{"compound": "trigonal DyMg2S3", "space_group": "P-3m1", "method": "r²SCAN+rVV10", "shear modulus [GPa]": 56, "Young's modulus [GPa]": 138}
{"compound": "Na5Tm4Si4O16F", "space_group": "I-4", "method": "r2SCAN meta-GGA", "shear modulus [GPa]": 59.7, "Young's modulus [GPa]": 154, "Poisson ratio": 0.29, "density [g/cm³]": 5.62, "hydrostatic bulk modulus [GPa]": 125, "universal anisotropy index": 0.15}
{"compound": "skutterudite LaRu4P12", "experiment": "bulk modulus 172 GPa (powder, high-pressure synchrotron XRD)", "method": "r2SCAN meta-GGA", "shear modulus [GPa]": 111, "Young's modulus [GPa]": 274, "Poisson ratio": 0.24, "density [g/cm³]": 5.75, "hydrostatic bulk modulus [GPa]": 174, "universal anisotropy index": 0.00}
{"compound": "Sr2PtGeN", "space_group": "P21/m", "method": "r2SCAN meta-GGA", "shear modulus [GPa]": 16.9, "Young's modulus [GPa]": 46.0, "Poisson ratio": 0.36, "density [g/cm³]": 6.57, "hydrostatic bulk modulus [GPa]": 52.0, "universal anisotropy index": 1.9}